Computed values

Compound  Space group  Case  Functional  Volume [Å³/atom]  measured
millerite (nickel monosulfide)  -  -  vdW-DF2  15.5  volume 13.96 Å³/atom (diffraction)
GaIn3As4  P2/m  at 6 GPa  HSEsol  20.1  -
Lu4SeSI4  No. 166  -  r2SCAN+D4  29.0  -
CsRb2MnO4  No. 121  -  rMS-RPBEl  23.7  -
CaGaAl3ON4  R3m  -  DFT-r2SCAN  11.3  -
KCNSe  No. 14  -  DFT-PBEsol  24.3  -
ordered Sb3Te0.5Se1.5  No. 6  +1.2% biaxial strain in the (100) plane  SOGGA  27.7  -
C10H18MnN2O8  No. 14  -  r2SCAN+rVV10  9.3  -
YGaAl2N4  No. 25  -  DFT-HSE06  12.3  -
YSc2InAs  No. 123  -  r2SCAN+rVV10  26.6  -
SrZnPF  No. 129  -  DFT-HSE06  18.4  volume 18.31 Å³/atom (diffraction)
Ba2AuSe  No. 59  -  r2SCAN+rVV10  36.1  -
Sr2MoO5  No. 1  -  DFT-HSE06  16.6  -
Zn3Al5  No. 166  -  DFT-PBEsol  15.5  -
PtGa5  No. 140  -  DFT-r2SCAN  17.1  -
Na6LiSc14As7S14  No. 148  -  DFT-r2SCAN  20.4  -
Sr2Ca4Bi3O2  No. 139  -  r2SCAN+rVV10  27.1  -
Ba8AgAu3  No. 166  -  r2SCAN+rVV10  48.0  -
AcB2C  No. 166  -  DFT-r2SCAN  14.1  -
MnNi3Co  I4mm  -  DFT-PBEsol  11.0  -
Y2NBi  No. 129  -  PET-OMAD-S (machine-learned potential)  22.6  -
Mo8Ge  No. 148  no spin  DFT-r2SCAN  15.4  -
Mn3NP  No. 63  spins alternating (100) planes  DFT-HSE06  13.5  -
ZrCo4Cu  No. 216  spins parallel  BLYP  13.3  -